First-principles data

According to DFT-HSE06, Cd4Zn2Se5Te (Cm) has a calculated band-gap energy of 1.6 eV. At the DFT-r2SCAN level, Ag2InGaS4 (I-4) shows a Fröhlich coupling constant α for electrons of 0.396, a polaron binding energy E_pol (electron) of 14 meV, an electron polaron effective mass of 0.17 m_e, a dimensionless Fröhlich hole–phonon coupling constant of 0.887, a hole polaron stabilization energy of 32 meV and an effective LO phonon energy ħω_LO of 35 meV. At the DFT-r2SCAN level, WMo14Al (P4/mmm) shows an atomic volume of 16 Å³ per atom. At the r2SCAN, with independent particles level, Fe2NiB (Pnma) shows a 365 nm k value of the film of 2.68 and a real part of the film's complex refractive index at 365 nm of 2.23. According to r2SCAN+SOC, AgAlCr4Te8 (F-43m) has a mL(Al) with spins along the a direction of 0.002 μ_B and a mL(Cr) with spins along the a direction of 0.016 μ_B. According to r2SCAN+U, Li4CoHfO6 (C2) has a net magnetic moment μ of 0.0 Bohr magnetons per atom. At the DFT-PBEsol level, GdPt3 (Pm-3m) shows a current-weighted carrier mean free path ℓ (300 K) of 11 nm and an unsigned degree of spin polarization of the electric current of 0.0 %. According to r2SCAN+U and r2SCAN, Mg2NiO4 (Imma) has a dominant Raman mode frequency of 602 cm-1, a strongest Raman peak area as % of total spectral area of 36, a scattering efficiency of the most intense Raman band of 1400 ×10⁻⁹ per cm per sr, a total Raman scattering efficiency S of 3800 ×10⁻⁹ per cm per sr and an average electronic contribution to the dielectric constant of 5.40. At the DFT-r2SCAN level, Cs2Na2B10O17 (C2/c) shows a mass per unit volume of 3.01 g/cm^3, a formation energy with respect to competing phases of -6 meV per atom and a cohesive energy (E_coh) of 6.24 eV atom⁻¹. According to DFT-r2SCAN, LaYAu2 (Amm2) has a shear modulus of elasticity of 20 GPa and an E of 56 GPa. At the r2SCAN+rVV10 level, LaAuBi (R-3m) (remark: metallic, and in good metals electrons carry most of the heat) shows a ratio of bulk modulus to shear modulus of 3.03, a P-wave velocity VP of 3.04 km s⁻¹, a shear wave velocity of 1.45 km s⁻¹, an average elastic wave velocity vm of 1.63 km s⁻¹, a Debye characteristic temperature of 158 K and a minimum lattice thermal conductivity of 0.35 W/(m K). At the PBE0 level, aluminum replacing germanium next to aluminum replacing germanium in quartz-type germanium dioxide (remark: the host may rearrange around Al_Ge–Al_Ge(0)) shows a metastable (0/-) thermodynamic transition level above the valence band edge of 1.86 eV. At the DFT-HSE06 level, CaCuP2O7 (P21/c) shows an atomic volume of 12 Å³ per atom. Experimentally, CaCuP2O7 (P21/c) has a volume of 11.77 Å³/atom (diffraction). According to DFT-r2SCAN, TaNb3Ga2B2 (P3m1) has a ρλ product along the least favorable axis of 25.9 ×10⁻¹⁶ Ω m². According to DFT-r2SCAN, Sc2NiTl (P4/mmm) (remark: without LO-TO splitting) has an ω_max(Γ) of 251 cm-1. At the DFT-r2SCAN level, GaSnGe2 (I-42d) shows an ε2 at 3 eV excluding the intraband (Drude) term of 7.4 and an ε2 at 5 eV excluding the intraband (Drude) term of 10. At the r2SCAN+U+rVV10 level, K2LiMnCl5 (Cmc21) shows an electron effective mass along the a axis of 17 m_e. According to DFT-PBEsol, La5P4Sb (C2/m) (+1% biaxial (001) strain at constant perpendicular cell length) (remark: doubtful: the average over energy may be far from the value at the Fermi level itself, and can even change the other way) has an electronic DOS in a window of about ±0.2 eV centered on the Fermi energy of 0.161 states/eV per atom. According to DFT-PBEsol, Ga2Al3O8 (C2/m) (-2% isotropic strain within the (010) plane) has a calculated band-gap energy of 0.0 eV. At the r2SCAN+rVV10 with HSE06 band edges level, I41/amd Mg2NF(001) on P-4m2 InGaAs2(001) [zincblende (100)] shows a valence-band offset (film minus the substrate) of -1.73 eV and a conduction-band offset (film minus the substrate) of 1.38 eV. At the DFT-PBEsol level, TiCu2Ni2 (I4/mmm) (in the unit cell of TiCu2Al2) (remark: without LO-TO splitting) shows an ω_max(Γ) of 187 cm-1. According to r2SCAN+SOC, HfFeAl (Imma) has a m_orb(Fe) for M ∥ b of 0.067 μ_B and a mL(Fe) with spins along the a direction of 0.096 μ_B. At the DFT-r2SCAN level, Au4Ge (Cmmm) shows a Re εr at 633 nm wavelength of -11 and an imaginary dielectric function ε2(633 nm) of 10. According to r2SCAN+rVV10, Sr2NiPd (R3m) has a net magnetic moment μ of 0.0 Bohr magnetons per atom.